Experimental results

- BiI3 (trigonal layered, R-3, hexagonal axes, Z = 6): unit cell volume (experimental) 1015 Å³, or 42.30 Å³ per atom
- SnTe (Fm-3m, 8 atoms per cell, X-ray diffraction): unit cell volume (experimental) 252.1 Å³, or 31.51 Å³ per atom
- Sm2SO2 (P-3m1, 5 atoms per cell, diffraction): unit cell volume (experimental) 87.78 Å³, or 17.56 Å³ per atom
- Gd3Fe5O12 (garnet, Ia-3d, Z = 8, powder, glycine/nitrate ratio 0.75, X-ray diffraction): unit cell volume (experimental) 1938 Å³, or 12.11 Å³ per atom
- IrZr2 (I4/mcm, 12 atoms per cell): unit cell volume (experimental) 240.6 Å³, or 20.05 Å³ per atom
- K2U3MnO11 (R-3c, hexagonal axes, Z = 6, 296 K, diffraction): unit cell volume (experimental) 1487 Å³, or 14.58 Å³ per atom
- BaMg2Si2O7 (C2/c, 96 atoms per cell, diffraction): unit cell volume (experimental) 1266 Å³, or 13.19 Å³ per atom
- Ca3SiO5 (R, R3m, 81 atoms per cell, powder, 1373 K, hexagonal axes, X-ray diffraction): unit cell volume (experimental) 1132 Å³, or 13.97 Å³ per atom
- CaRuO3 (Pnma, Z = 4, powder X-ray diffraction): unit cell volume (experimental) 227.2 Å³, or 11.36 Å³ per atom
- SrGa2Te4 (Cccm, 28 atoms per cell, diffraction): unit cell volume (experimental) 911.2 Å³, or 32.54 Å³ per atom
- Be3N2 (Mn2O3 type, Ia-3, Z = 16): unit cell volume (experimental) 537.4 Å³, or 6.72 Å³ per atom
- MgTiO3 (ilmenite, R-3, hexagonal axes, 30 atoms per cell): unit cell volume (experimental) 307.5 Å³, or 10.25 Å³ per atom
- Ba2ErTaO6 (Fm-3m, Z = 4, experimental value quoted from Doi and Hinatsu): unit cell volume (experimental) 597.8 Å³, or 14.94 Å³ per atom
- BaZn13 (NaZn13 type, Fm-3c, Z = 8): unit cell volume (experimental) 1875 Å³, or 16.74 Å³ per atom
- Al3Sc (cubic, Pm-3m, 4 atoms per cell): unit cell volume (experimental) 69.12 Å³, or 17.28 Å³ per atom
- Mg2VO4 (spinel, Fd-3m, Z = 8): unit cell volume (experimental) 592.7 Å³, or 10.58 Å³ per atom
- PbBi4Te7 (trigonal, P-3m1, Z = 1, XRD): unit cell volume (experimental) 404.6 Å³, or 33.72 Å³ per atom
- TaIrTe4 (Pmn21, Z = 4, single crystal, 113 K, single-crystal X-ray diffraction): unit cell volume (experimental) 617.4 Å³, or 25.72 Å³ per atom
- Li2SbAu (F-43m, Z = 4, diffraction): unit cell volume (experimental) 267.3 Å³, or 16.71 Å³ per atom
- C7H4Br (P21, Z = 4, 223 K, diffraction): unit cell volume (experimental) 559.4 Å³, or 11.65 Å³ per atom
- TbAl9Fe4Si6 (P42/nmc, Z = 4, 298 K, diffraction): unit cell volume (experimental) 1153 Å³, or 14.41 Å³ per atom
- Pu5Rh4 (Pnma, Z = 4, diffraction): unit cell volume (experimental) 773.7 Å³, or 21.49 Å³ per atom
- NiS (B8_1 (NiAs type), P63/mmc, 4 atoms per cell): unit cell volume (experimental) 54.73 Å³, or 13.68 Å³ per atom
- YPt3 (Pm-3m, 4 atoms per cell, diffraction): unit cell volume (experimental) 67.37 Å³, or 16.84 Å³ per atom
- BaP3H10C3NO9 (P-1, 54 atoms per cell, 293 K, diffraction): unit cell volume (experimental) 545.7 Å³, or 10.11 Å³ per atom
- SmSF (P4/nmm, 6 atoms per cell, diffraction): unit cell volume (experimental) 103.1 Å³, or 17.18 Å³ per atom
- K2CoF4 (tetragonal, I4/mmm, Z = 2): unit cell volume (experimental) 217.1 Å³, or 15.51 Å³ per atom
- NaMgF3 (Pnma, 20 atoms per cell, 25 K, diffraction): unit cell volume (experimental) 223 Å³, or 11.15 Å³ per atom
- TiO2 (I41/amd, 12 atoms per cell, powder X-ray diffraction): unit cell volume (experimental) 136.9 Å³, or 11.41 Å³ per atom
- ZnCr2Se4 (cubic spinel, Fd-3m, 56 atoms per cell, 50 K, synchrotron X-ray powder diffraction): unit cell volume (experimental) 1153 Å³, or 20.59 Å³ per atom
- CeCuSeO (P4/nmm, Z = 2): unit cell volume (experimental) 140.7 Å³, or 17.58 Å³ per atom
- PH5CN2O3 (P-1, Z = 2, 296 K, diffraction): unit cell volume (experimental) 224.3 Å³, or 9.35 Å³ per atom